| Element | First ionization energy (eV) |
|---|---|
| rhodium | 7.46 |
| promethium | 5.58 |
| neptunium | 6.27 |
| lithium | 5.39 |
| osmium | 8.44 |
| titanium | 6.83 |
| radon | 10.75 |
| thulium | 6.18 |
| antimony | 8.61 |
| barium | 5.21 |